Simulation summary

AlNb2C MAX phase (space group P63/mmc) | revTPSS | C33 309 GPa | C44 150 GPa | C66 115 GPa
hcp Co (space group P63/mmc) | DFT (LDA) | C33 516 GPa | C44 120 GPa | C66 126 GPa [observed: C33 372.4 GPa (hcp, single crystal, 73 K), C44 75.5 GPa (hexagonal, single crystal, adiabatic), C66 70.6 GPa (hexagonal, single crystal, 298 K)]
NiAg4 (space group I4/m) | DFT-PBEsol | C33 155.8 GPa | C44 62.04 GPa | max. Γ phonon freq. (computed cell) 193.5 cm-1 | ν_VRH 0.373 | polycrystalline P-wave velocity 4.175 km s⁻¹ | polycrystalline transverse sound velocity 1.879 km s⁻¹
ZnCu2Sc3 (space group P4/mmm) | DFT-PBEsol | C33 133.9 GPa | C44 60.09 GPa | ν_VRH 0.284 | polycrystalline P-wave velocity 5.404 km s⁻¹ | polycrystalline transverse sound velocity 2.967 km s⁻¹ | elastic-constant Debye temperature T_D 382.9 K
Ti2SiPTe2 (space group P-4m2) | rVV10 | C33 53.87 GPa | C44 15.45 GPa | ν_VRH 0.245
InB3P3Sb (space group R3m) | DFT-PBEsol | C33 255.5 GPa | C44 36.81 GPa | ν_VRH 0.288 | empirical Vickers hardness estimate 7.507 GPa | polycrystalline P-wave velocity 5.974 km s⁻¹ | polycrystalline transverse sound velocity 3.258 km s⁻¹
Hf2S3Te (space group P3m1), on the lattice of Pt2S3Te | r2SCAN+D3(BJ) | C33 185.8 GPa | C44 63.80 GPa | ν_VRH 0.298
GePbS4 (space group I-4) | DFT-PBEsol | C33 31.37 GPa | C44 15.41 GPa | ν_VRH 0.256 | polycrystalline P-wave velocity 2.358 km s⁻¹ | polycrystalline transverse sound velocity 1.351 km s⁻¹ | elastic-constant Debye temperature T_D 150.7 K
V2Ni3O8 (space group Cmce) | DFT-r2SCAN | C33 243 GPa | C44 65.7 GPa | C66 69.7 GPa
cubic TiBaO3 | DFT-PBEsol | C33 319 GPa | C44 126 GPa | C66 126 GPa [observed: C44 119 GPa (cubic)]
rock-salt NaF | SCAN | C33 132 GPa
Ga3InBa (space group I-4m2) | DFT-PBEsol | C33 90.25 GPa | C44 36.93 GPa | ν_VRH 0.248 | polycrystalline P-wave velocity 3.745 km s⁻¹ | polycrystalline transverse sound velocity 2.169 km s⁻¹ | elastic-constant Debye temperature T_D 250.3 K
zinc-blende ZnSe | revTPSS | C33 82.8 GPa | C44 37.1 GPa | C66 37.1 GPa [observed: C44 39.2 GPa (zinc blende)]
IrGe (space group P63/mmc) | SOGGA | C33 452.7 GPa | C44 128.3 GPa | max. Γ phonon freq. (computed cell) 221.3 cm-1 | ν_VRH 0.352 | polycrystalline P-wave velocity 4.748 km s⁻¹ | polycrystalline transverse sound velocity 2.268 km s⁻¹
AgRhSr2 (space group P4/mmm) | HISS | C33 57.34 GPa | C44 19.82 GPa | ν_VRH 0.313 | polycrystalline P-wave velocity 3.197 km s⁻¹ | polycrystalline transverse sound velocity 1.669 km s⁻¹ | elastic-constant Debye temperature T_D 185.8 K
CS2 (space group P42/mnm) | rVV10 | C33 11.26 GPa | C44 3.30 GPa
SnGeSi4N8 (space group I-4) | DFT-PBEsol | C33 275.0 GPa | C44 154.9 GPa | ν_VRH 0.291 | empirical Vickers hardness estimate 16.32 GPa | polycrystalline P-wave velocity 8.940 km s⁻¹ | polycrystalline transverse sound velocity 4.855 km s⁻¹
rutile SnO2 (space group P42/mnm) | BEEF-vdW | C33 368 GPa | C44 84.7 GPa | C66 177 GPa [observed: C33 449.6 GPa (single crystal), C44 103.1 GPa (cassiterite (rutile structure), 298 K), C66 207.4 GPa (single crystal)]
AgK2OBr (space group P4/mmm) | GAM | C33 93.49 GPa | C44 10.44 GPa | ν_VRH 0.269 | polycrystalline P-wave velocity 3.576 km s⁻¹ | polycrystalline transverse sound velocity 2.011 km s⁻¹ | elastic-constant Debye temperature T_D 222.9 K
SnCd4S5 (space group I4/mmm) | DFT-PBEsol | C33 141.2 GPa | C44 29.59 GPa | ν_VRH 0.311 | polycrystalline P-wave velocity 4.518 km s⁻¹ | polycrystalline transverse sound velocity 2.366 km s⁻¹ | elastic-constant Debye temperature T_D 288.4 K
AgCo2Ta2 (space group P4/mbm) | DFT-PBEsol | C33 327.4 GPa | C44 91.97 GPa | ν_VRH 0.332 | polycrystalline P-wave velocity 4.872 km s⁻¹ | polycrystalline transverse sound velocity 2.443 km s⁻¹ | elastic-constant Debye temperature T_D 335.7 K
Hf3GeO8 (space group I-42m), on the lattice of Hf3SiO8 | DFT-PBEsol | C33 381.1 GPa | C44 32.24 GPa | ν_VRH 0.371 | polycrystalline P-wave velocity 5.912 km s⁻¹ | polycrystalline transverse sound velocity 2.675 km s⁻¹ | elastic-constant Debye temperature T_D 410.4 K
stibnite Sb2S3 (space group Pnma) | optB88-vdW | C33 49.2 GPa | C44 28.7 GPa | C66 6.3 GPa
ZnBi2B2O7 (space group Pba2) | optB88-vdW | C33 170 GPa | C44 55.7 GPa | C66 45.4 GPa